First-principles data

pyrochroite (Mn(OH)₂) was studied in DFT-PBE, where its volume equals 9.4 A^3/atom. In experiments on Mn(OH)2 (P-3m1), the volume is 8.20 Å³/atom (300 K, diffraction).

TiNbMo (Pmn21) was studied in DFT (r2SCAN), where its volume equals 16.7 A^3/atom.

Within r²SCAN+rVV10, HP-Bi₂O₃ is found to have a volume of 15.5 A^3/atom. In experiments on Bi2O3 (P-421c), the volume is 16.91 Å³/atom (diffraction).

LiAuSn (F-43m) was studied in DFT (r2SCAN), where its volume equals 21.1 A^3/atom. In experiments on LiAuSn (P63/mmc), the volume is 19.01 Å³/atom (diffraction).

ZnGa₃Sb₃Te (Pmm2) was studied in DFT (r2SCAN), where its volume equals 28.8 A^3/atom.

Within PET-OMAD-S (machine-learned potential), Ba4Te3S (Pm-3m) is found to have a volume of 39.6 A^3/atom.

BaSr₂Hf₃O₉ (P4/mmm) was studied in SevenNet-0 (machine-learned potential), where its volume equals 14.4 A^3/atom.

Within DFT-PBE, BaGe (Cmcm) is found to have a volume of 33.5 A^3/atom. In the lab, BaGe (Cmcm) shows a volume of 32.45 Å³/atom (diffraction).